Task: estimate the r2SCAN result for demicheleite-(Br) (BiSBr) [Pnma].
Answer: maximum eigenvalue of the hole effective-mass tensor 2.37 m_e, splitting between the top two valence bands at the VBM 0.33 eV, closest approach in energy of the next band to the lowest conduction band in the vicinity of the CBM 0.00 eV and smallest separation ΔE_min to the next band for near-edge hole states 0.00 eV

Q: What does r2SCAN give for Mg3AsP [P3m1]?
A: The crystal density is 2.93 g/cm³, the signed distance to the hull of all other phases (positive above) is 38 meV per atom and the atomization energy per atom is 3.05 eV/atom.

Task: estimate the r2SCAN result for alpha-Sn (+1% biaxial strain in the (001) plane) (remark: without LO-TO splitting).
Answer: top zone-centre optical mode 186 cm⁻¹
In experiments on Sn (alpha-Sn, diamond structure, Fd-3m), the highest zone-centre phonon is 197 cm⁻¹ (film, Raman spectroscopy).

Q: What does PBEsol give for hexagonal CdTe (at 1.5 GPa)?
A: The lowest optical phonon frequency at Γ (imaginary shown as negative) is 25.30 cm⁻¹.

Task: estimate the EAM (force field) result for monoclinic Fe3CoPdNi [Cm].
Answer: lowest optical phonon frequency at Γ (imaginary shown as negative) 123.8 cm⁻¹

Q: What does r2SCAN+rVV10 give for rhombohedral LiVI3 [R-3]?
A: The largest site-resolved magnetic moment is 2.67 μ_B, the saturation magnetic polarisation Js is 0.23 T and the energy of the lowest non-ferromagnetic order relative to the ferromagnetic state is 1 meV per magnetic atom.

Q: What does r2SCAN give for half-Heusler LiMgBi?
A: The electronic contribution to the dielectric constant from r2SCAN is 9.76.

Q: What does PET-MAD-S 1.6+D3(BJ) (machine-learned potential) give for an atomically thin sheet of trigonal BiTeI [P3m1] (2 layers)?
A: The cleaving energy is 0.3 J m⁻².

Task: estimate the PBEsol result for cubic Li2PtAl [F-43m].
Answer: lattice parameter along the a axis 5.993 Å, crystal density 7.280 g/cm³ and average nearest-neighbor distance ⟨dNN⟩ 2.595 Å
As measured, it has a = 5.996 Å (diffraction).

Task: estimate the LDA (VWN) result for trigonal Cu2In2Bi [P3m1].
Answer: calculated bandgap energy 0.0 eV

Task: estimate the PBEsol result for rhombohedral YAg [R-3m].
Answer: near-Fermi-level density of states (DOS, window half-width ≈ 0.4 eV) 0.810 states/eV per atom, GH 31.89 GPa, E_VRH 83.93 GPa, maximum zone-centre vibrational frequency of the computational cell 139.1 cm⁻¹, Poisson's ratio from the Hill-averaged bulk and shear moduli 0.316 and longitudinal sound velocity vl (polycrystalline) 4.081 km s⁻¹

Q: What does r2SCAN give for β-Ta2H [C222]?
A: The ΔEf is -0.2 eV/atom.
Measurements on Ta2H (phase not stated) find a formation enthalpy of -32.6 kJ/mol (single crystal, 298 K).

Q: What does MACE-MPA-0 (machine-learned potential) give for LiAlSi [F-43m]?
A: The lowest optical phonon frequency at Γ (imaginary shown as negative) is 308.6 cm⁻¹.

Task: estimate the r2SCANh result for hexagonal MgS [P63mc].
Answer: ΔEf -1.7 eV/atom
Experimentally, MgS (rock-salt, Fm-3m) has a formation enthalpy of -351 kJ/mol, or -1.82 eV/atom (298 K).

Task: estimate the r2SCAN+rVV10 result for monoclinic K2SnH2S3 [Cm].
Answer: crystal density 2.69 g/cm³ and atomization energy per atom 3.15 eV/atom

Task: estimate the r2SCAN result for ThSbSe [P4/nmm].
Answer: ρ(300 K) for 8 nm × 8 nm wire from r2SCAN 32.4 μΩ·cm

Q: What does HSE06 give for BaCl2·2H2O [P21/c]?
A: The calculated bandgap energy is 6.8 eV.

Q: What does PBEsol give for tetragonal ordered In0.5Al0.5P [P-4m2]?
A: The electron effective mass m* is 0.33 m_e.

Q: What does r2SCAN+rVV10 give for alpha-K2ZnBr4?
A: The net spin moment is 0.0 μ_B/atom.

Task: estimate the PBEsol against the same mixture result for rhombohedral Cr2(CN2)3 [R-3c] (compare: mixture).
Answer: PBEsol decomposition energy ΔE_decomp (compound minus competing-phase mixture) 118 meV per atom

Q: What does PBEsol give for tetragonal Pt5AlP [P4/mmm]?
A: The c33 is 386.6 GPa, the c44 is 76.55 GPa, the Poisson's ratio from the Hill-averaged bulk and shear moduli is 0.346, the longitudinal sound velocity vl (polycrystalline) is 4.679 km s⁻¹, the polycrystalline transverse sound velocity is 2.269 km s⁻¹ and the elastic-constant Debye temperature TD is 309.5 K.

Task: estimate the PBEsol result for defect chalcopyrite HgGa2Te4 [I-4].
Answer: c13 25.49 GPa, c33 47.69 GPa, c44 25.39 GPa, Poisson's ratio from the Hill-averaged bulk and shear moduli 0.260, longitudinal sound velocity vl (polycrystalline) 2.909 km s⁻¹ and polycrystalline transverse sound velocity 1.657 km s⁻¹

Q: What does HSE06 give for cubic perovskite ThTaN3?
A: The calculated min. direct gap is 0.90 eV.

Task: estimate the r2SCAN result for tetragonal ScHfW6N2 [P4mm] (remark: the magnetic order is undecided).
Answer: net spin moment 0.0 μ_B/atom